Calculated properties

Crystal, Symmetry, Case, Method, Remark, Result, expt.
Ba2MnO2Cl2, I4/mmm, -, LDA+U, not the ground state, net moment 0.7 μB per atom, -
MgPt2Al, "I4/mmm, tetragonal", -, AM05+SOC, -, density of states within about 0.2 eV of the Fermi level 0.261 states/eV per atom; mean Fermi velocity 8.888 10⁵ m/s, -
Ba2LuO3Br, "P4/nmm, tetragonal", -, r2SCAN+D3(BJ), -, lowest optical phonon at the zone centre (negative if imaginary) 37.00 cm⁻¹; mean electronic relative permittivity 3.843; long-wavelength refractive index (mean over directions) 1.960; birefringence (extraordinary less ordinary index) 0.034, -
4H-SiC, "P63mc, hexagonal", -1.5% biaxial strain in the (10-10) plane, PET-OMAD-S (machine-learned potential), -, volume 10 Å³ per atom, unstrained SiC (R3m): volume = 10.34 Å³/atom (diffraction)
CuSiAsS, "R3m, rhombohedral", at 600 K, r2SCAN, -, frequency below which heat is carried in 100 nm grains (50%) 71 cm-1; frequency below which heat is carried in 100 nm grains (90%) 145 cm-1, -
Y27GeN26, Fm-3m, -, HSE06, -, computed band gap 0.0 eV, -
(11-20)-oriented LiMgH3 surface, "R-3, rhombohedral", 5.0 Å film, LAK, -, surface electron affinity 1.8 eV, -
Gd2Ir3Al9, "Cmcm, orthorhombic", -, r2SCAN, -, elastic constant (C44) 95.7 GPa; elastic constant (C55) 95.3 GPa; elastic constant (C66) 82.9 GPa, -
ordered ZnSn0.5Si0.5As2, "I-4, tetragonal", -, r2SCAN, -, highest phonon frequency 392 cm-1; highest longitudinal phonon frequency at gamma 384 cm-1; mean phonon frequency 185 cm-1; Debye temperature of the mean phonon frequency 355 K; widest phonon gap 108 cm-1; zero point energy 34.4 meV/atom, -
Rb3NpF7, "Cm, monoclinic", -, r2SCAN, -, "sizes of spin moments (with spin-orbit coupling, Np) 2.47 μB", -
Sr3Ge2As4, "P21/c, monoclinic", -, r2SCAN+rVV10, -, energy of formation -1.0 eV per atom, -
YCu5(10-10) contact to orthorhombic BiVO4(001), -, -, r2SCAN+rVV10 with HSE06 band edges, this method failed a lab check: a barrier's change between two metals on one substrate, hole barrier 3.23 eV, -
SrPd4As2, Cmmm, -, r2SCAN, -, volume 19 Å³ per atom, -
HfSi, "Fm-3m, cubic", -, r2SCAN, -, density 8.999 g/cm³; mean distance to the nearest neighbour 2.671 Å; lattice constant a 5.342 Å; shortest distance from Hf to another atom 2.671 Å, "HfSi (FeB type, Pnma): density = 10.27 g/cm³"
CsK4CuAs2, "P63/mmc, hexagonal", -, r2SCAN, -, r2SCAN gap without the coupling 0.75 eV, -
Cs3ScV2O8, P-3m1, -, r2SCAN, -, bulk over shear modulus 2.39; longitudinal sound speed 4.53 km/s; transverse sound speed 2.35 km/s; mean sound speed 2.63 km/s; Debye temperature 298 K; minimum lattice thermal conductivity 0.75 W/(m K), -
WTaC2, "Pmm2, orthorhombic", -, WC, -, computed band gap 0.0 eV, -
Y4CSe, "C2/c, monoclinic", -, r2SCAN, -, mean Bader basin volume (Y) 24.9 Å³; mean Bader basin volume (C) 22.8 Å³; mean Bader basin volume (Se) 32.2 Å³, -
K2InPu3O12, "C2, monoclinic", -, r2SCAN, -, magnetisation 0.18 T, -
Ag2HgSiSe2S2, "C2, monoclinic", holes, HSE06 with spin–orbit coupling, -, Seebeck coefficient at 900 K (doping 1e+18 per cm³) 718 μV/K; Seebeck coefficient at 900 K (doping 1e+19 per cm³) 524 μV/K; Seebeck coefficient at 900 K (doping 1e+20 per cm³) 328 μV/K; Seebeck coefficient at 900 K (doping 1e+21 per cm³) 154 μV/K, -
AlInN2(010) [wurtzite (10-10)]/ScAl3N4(010) [wurtzite (11-20)] stack, -, -, r2SCAN+rVV10, -, work of separation 1.84 J/m²; shortest distance across 1.56 Å; interface dipole 0.399 eV, -
ordered Mg0.25Zn0.75S, "P-43m, cubic", -, "r2SCAN with independent particles and HSE06's gap, at 589 nm", -, "birefringence at 589 nm, if that lies below the direct gap 0.000; refractive index at 589 nm, if that lies below the direct gap 2.28", -
GaN covered by amorphous Al0.6Ga0.4O0.91N0.39, -, -, r2SCAN with hybrid band edges, a learned potential made the glass, hole barrier 0.011 eV, -
(1 0 0)-oriented Li2CaI4 surface, "C2/m, monoclinic", -, r2SCAN+rVV10, -, surface ionization energy 7.1 eV, -